Simulation summary

We ran r2SCAN on orthorhombic Er₃B₅O₁₂ (space group Pmna, no. 53) and found that its conduction-band effective mass along b is 1.4 mₑ, its effective mass of electrons along the crystallographic a axis is 1.5 mₑ and its electron mass parallel to the c-axis is 2.0 mₑ.
We ran r2SCAN on La2IrCu3Sn4 (space group P-4m2) and found that its heat of formation is -0.51 eV/atom.
We ran r2SCAN on rhombohedral Ta₂Be₁₇ (space group R-3m, no. 166) and found that its shear modulus μ is 168 GPa, its modulus of elasticity is 366 GPa, its Poisson coefficient is 0.09, its ρ_calc is 5.14 g cm⁻³, its B is 148 GPa and its elastic anisotropy index Aᵁ is 0.02. Experimentally, it has a Young's modulus of 310 GPa (266 K) and a density of 5.05 g/cm³ (X-ray density).
We ran r2SCAN + spin-orbit coupling on orthorhombic PbCdO₃ (space group Pnma, no. 62) (remark: The undoped crystal's own electrons and holes change the coefficient by 10 μV/K or more up to 10¹⁹ per cm³ at 300 K, up to 10²⁰ at 600 K and up to 10²¹ at 900 K, and the second set's often at heavier doping and lower temperature too. Those values, of which some even have their sign reversed, hang on the gap, and on giving electrons and holes the same relaxation time. r2SCAN usually makes a gap too narrow) and found that its intrinsic Saa(300 K) is -224 uV/K, its intrinsic Saa(600 K) is -123 uV/K, its intrinsic Saa(900 K) is -104 uV/K, its b-axis Seebeck coefficient αb (undoped, T = 600 K) is -134 uV/K and its b-axis Seebeck coefficient αb (undoped, T = 900 K) is -111 uV/K.
When the (110) surface of ZrIr2Zn (space group Fm-3m) (8.9 Å film) is calculated with r2SCAN+SOC, the WF is 4.39 eV.
When monoclinic Ba₂LaAl₂P₄ (space group C2/m, no. 12) is calculated with r2SCAN+rVV10, the calculated E_gap is 0.00 eV.
We ran Boltzmann equation in r2SCAN+rVV10 on tetragonal hafnium germanate (space group I4₁/a, no. 88) (temperature: 300) and found that its isotropic average of the lattice thermal conductivity tensor at room temperature (Boltzmann transport, r2SCAN meta-GGA) is 13.06 W/m·K, its lattice thermal conductivity along the least conductive direction at room temperature (dispersion-corrected r2SCAN) is 10.4 W/m·K, its ratio of largest to smallest principal lattice thermal conductivity at room temperature from the phonon Boltzmann equation at the r²SCAN level is 1.38, its mean relative phonon linewidth at room temperature (BTE, r2SCAN) is 1.00 % and its proportion of κL due to wave-like phonon tunnelling at room temperature (Boltzmann equation, r2SCAN) is 3.00 %.
We ran HSE06 on KCeCuCl6 (space group C2/c) and found that its calculated E_gap is 1.31 eV.
We ran HSE06 + spin-orbit coupling on cubic copper(I) phosphate (space group P-43m, no. 215) and found that its intrinsic Seebeck coefficient at 600 K is -628 uV/K and its intrinsic Seebeck coefficient at 900 K is -446 uV/K.
When Se vacancy in Ag3NbSe2S2 (space group Cmm2) is calculated with DD-RSH-CAM, the (+/0) thermodynamic transition level above the valence band edge is 0.05 eV, the (+/0) thermodynamic transition level below the conduction band edge is 2.93 eV, the (0/-) thermodynamic transition level above the valence band edge is 2.73 eV and the (0/-) thermodynamic transition level below the conduction band edge is 0.25 eV.
When monoclinic AgCu₄(AsO₄)₃ (space group C2/c, no. 15) is calculated with r2SCAN+U, the mean atomic volume is 12.1 Å^3/atom. As measured, it has a volume of 12.17 Å³/atom (diffraction).
We ran r2SCAN on orthorhombic K₂AgH₃ (space group Cmce, no. 64) and found that its CBM effective mass is 1.00 mₑ.